Simulation summary

Compound	Space group	Case	measured	Method	Result
YVNi2Sn2	R3m, No. 160	-	-	GW (G₀W₀@PBE)	computed smallest direct gap 1.026 eV
Mg4HgO5	I4/m	-	-	DD-RSH-CAM	computed smallest direct gap 4.517 eV
cesium diuranate (Cs2U2O7)	C2/m, No. 12	under biaxial strain of +0.75% in the (001) plane	-	HSE06	computed smallest direct gap 3.546 eV
cadmium gallate spinel	-	-	band gap 3.5 eV (powder, diffuse reflectance)	MS1	computed smallest direct gap 2.104 eV
ordered SnSe0.5Te0.5	-	2D form, under an in-plane biaxial strain of -1%	-	HSE12s	computed smallest direct gap 1.131 eV; hole mass (harmonic mean over directions) 0.152 m_e
Sr2Ca2MgCdP4	Cm	+2% uniaxial strain along [100]	-	evGW0@PBEsol	computed smallest direct gap 2.016 eV
ordered Zn0.75Hg0.25Se0.5Te0.5	Amm2, No. 38	-	-	sX-LDA	computed smallest direct gap 1.045 eV; median energy of the optical transitions 4.977 eV
HfPtS3Te	P3m1	-	-	HSE06	computed smallest direct gap 1.607 eV
Ga3B4P7	I-4m2, No. 119	under biaxial strain of -2% in the (100) plane	-	HSE06	computed smallest direct gap 0.693 eV; energy relative to the unstrained cell 12.07 meV/atom; mean in-plane stress, positive in tension -6.594 GPa
HfTiS4	C2/m	-	-	HSE06+D3	computed smallest direct gap 1.139 eV
BaTl2MoWO8	R3m	-	-	r²SCAN50	computed smallest direct gap 7.801 eV
Rb2AcBiS4	P2/m, No. 10	-	-	HSE06	computed smallest direct gap 2.825 eV